YMgRh [Pnma] by r²SCAN -> mean net atomic charge of Y from Bader analysis 1.57 e, mean net atomic charge of Mg from Bader analysis 1.41 e, mean net atomic charge of Rh from Bader analysis -2.98 e
Fe4PdMn4 [I4/mmm, No. 139] by SevenNet-l3i5 (machine-learned potential) -> bulk elastic modulus 221 GPa
Ba6SnNb4O18 [R-3m, No. 166], N-on-O substitution, site 18h at 0.16 0.84 0.69 by HSE06 -> (3+/2+) CTL below the CBM 4.55 eV, (2+/0) CTL above the VBM 1.59 eV, (2+/0) CTL below the CBM 3.18 eV, (0/-) CTL above the VBM 1.61 eV, (0/-) CTL below the CBM 3.16 eV
Sr2VO3(PO4) [Cm, No. 8] by r²SCAN -> dimensionless Fröhlich hole–phonon coupling constant 8.85, mean LO phonon frequency ωLO 53 meV
Pm-3m PrMg(110) on C2/c SrAl4O7(110) by r²SCAN+rVV10 (remark: this method failed a lab check: work of separation) -> work of separation W_sep 1.85 J/m2
CaZnTeSe [P3m1, No. 156] by r²SCAN+rVV10 -> calculated density 4.61 g cm⁻³, energy of cohesion 3.57 eV atom⁻¹
Zn3In2O6 [R3m, No. 160] by r²SCAN -> me* (∥ ab) 0.21 m_0, electron m* (∥ c) 0.20 m_0
Ca2Zn7F18 [P-1, No. 2] by r²SCAN -> energy above the convex hull 61 meV/atom, energy of cohesion 4.02 eV atom⁻¹, calculated density 4.52 g cm⁻³
RbPSe6 [Pca2_1, No. 29] by optB88-vdW -> lattice parameter a 11.977 Å, b 6.828 Å, c-axis lattice parameter 11.345 Å [lab value: a = 11.776, b = 6.858, c = 11.46 Å (293 K, diffraction, on the paper's own axes)]
ZnSnO3, freestanding sheet, two layers, parallel, O over O by r²SCAN+D3(BJ) -> bilayer E_bind per unit area 0.231 J/m2
TbTi2Ga4 [I4/mmm, No. 139] by r²SCAN -> D(EF) 0.51 per eV per atom
Cd2ZnTe3 [P3m1, No. 156] by HSE06 (remark: without LO-TO splitting) -> maximum zone-center phonon frequency (no LO-TO splitting) 178 cm^-1